Crystal	Space group	Case	Theory	Cell volume per atom [Å³/atom]	observed
TaN (tantalum(III) nitride)	#189	-	GGA-PBEsol	11.2	volume 11.34 Å³/atom (diffraction)
MnTeS2	#166	under biaxial strain of +2% in the (0001) plane	CHGNet 0.3.0 (machine-learned potential)	19.7	-
magnesium copper oxide MgCuO2	#67	uniaxial [010] strain of -3%	SevenNet-0 (machine-learned potential)	9.7	-
AgGe2As3	#9	-	GGA-PBEsol	23.7	-